Formula & Space group & System & experimental value & Functional & Result \\
\hline
K$_2$TeCl$_5$ & Cmcm, orthorhombic & - & - & r2SCAN+rVV10 & E above hull 119 meV/atom; atomization energy per atom 2.82 eV atom⁻¹; electronic density of states at the Fermi level N(E$_F$) 0.08 per eV per atom; unrenormalized Sommerfeld coefficient γ$_0$ 1.44 mJ/(mol K²); density ρ 2.22 g/cm3; formation enthalpy with spin-orbit coupling -1.451 eV atom⁻¹ \\
AlLa & Cmcm, orthorhombic & - & Sommerfeld coefficient = 2 mJ/(mol K²) (from the low-temperature heat capacity, on a single crystal) & r2SCAN meta-GGA & electron–phonon coupling constant λ 0.25; relative contribution of the three lowest phonon branches to λ 17 %; superconducting critical temperature T$_c$ 0.00 K; T$_c$ (anisotropic) 0.00 K; γ (with electron-phonon mass enhancement) 1.8 mJ/(K² mol of formula units); DOS at E$_F$ summed over both spin channels 0.31 per eV per atom \\
Pt4B & P4/nmm & - & - & r2SCAN meta-GGA & E above hull 61 meV/atom; atomization energy per atom 5.91 eV atom⁻¹; electronic density of states at the Fermi level N(E$_F$) 0.54 per eV per atom; unrenormalized Sommerfeld coefficient γ$_0$ 6.35 mJ/(mol K²); density ρ 18.87 g/cm3; formation enthalpy with spin-orbit coupling -0.108 eV atom⁻¹ \\
Nb8W & I4/mmm & - & - & r2SCAN meta-GGA & E above hull 6 meV/atom; atomization energy per atom 6.61 eV atom⁻¹; electronic density of states at the Fermi level N(E$_F$) 1.23 per eV per atom; unrenormalized Sommerfeld coefficient γ$_0$ 26.19 mJ/(mol K²); density ρ 9.63 g/cm3; formation enthalpy with spin-orbit coupling -0.003 eV atom⁻¹ \\
Ni$_2$Sc$_5$Sb & I4/mcm, tetragonal & - & - & PBEsol+DMFT at 600 K with a fixed double counting & spectral weight on magnetic ions normalised to the total at the poorer edge of the DMFT energy gap, assigned 0 if there is no gap or a broad band sets it 0.00 %; electronic heat capacity coefficient by DMFT 20.24 mJ/(mol K²) \\
Ga$_2$InRh$_3$ & P4/mmm, tetragonal & - & - & r2SCAN meta-GGA & E above hull 1 meV/atom; atomization energy per atom 4.73 eV atom⁻¹; electronic density of states at the Fermi level N(E$_F$) 0.27 per eV per atom; unrenormalized Sommerfeld coefficient γ$_0$ 3.90 mJ/(mol K²); density ρ 10.73 g/cm3 \\
Pt$_2$TiHf & Amm2, orthorhombic & - & - & r2SCAN meta-GGA & E above hull 34 meV/atom; atomization energy per atom 6.68 eV atom⁻¹; electronic density of states at the Fermi level N(E$_F$) 0.41 per eV per atom; unrenormalized Sommerfeld coefficient γ$_0$ 3.92 mJ/(mol K²); density ρ 14.61 g/cm3; formation enthalpy with spin-orbit coupling -1.074 eV atom⁻¹ \\
Ti4BN3 & Pm-3m & on the lattice of Hf4BN3 & - & PBEsol+DMFT & Sommerfeld coefficient γ 10.920 mJ/(mol K²) \\
Ti$_4$AlN$_3$ MAX phase & - & - & Sommerfeld coefficient = 8.08 mJ/(mol K²) & r2SCAN with the coupling to phonons & electronic heat capacity coefficient γ$_{el}$ (r2SCAN functional) 2.76 mJ/(mol K²) \\
RhNa$_5$O$_5$ & C2/m, monoclinic & - & - & r2SCAN meta-GGA & E above hull 76 meV/atom; atomization energy per atom 3.59 eV atom⁻¹; electronic density of states at the Fermi level N(E$_F$) 0.31 per eV per atom; unrenormalized Sommerfeld coefficient γ$_0$ 8.0 mJ/(mol K²); density ρ 3.56 g/cm3 \\
SnCdNa$_2$ & P6$_3$/mmc, hexagonal & - & - & r2SCAN meta-GGA & E above hull 0.0 meV/atom; atomization energy per atom 1.90 eV atom⁻¹; electronic density of states at the Fermi level N(E$_F$) 0.06 per eV per atom; unrenormalized Sommerfeld coefficient γ$_0$ 0.56 mJ/(mol K²); density ρ 4.23 g/cm3; formation enthalpy with spin-orbit coupling -0.282 eV atom⁻¹ \\
HgMgSe$_2$ & P2$_1$/m, monoclinic & - & - & r2SCAN+rVV10 & phonon contribution to the entropy (T = 50 K) 31.6 J/(mol K); phonon contribution to the entropy (T = 100 K) 70.8 J/(mol K); phonon contribution to the entropy (T = 200 K) 127.6 J/(mol K); phonon contribution to the entropy (T = 298 K) 164.8 J/(mol K); phonon contribution to the entropy (T = 600 K) 232.8 J/(mol K); phonon contribution to the entropy (T = 1000 K) 283.6 J/(mol K) \\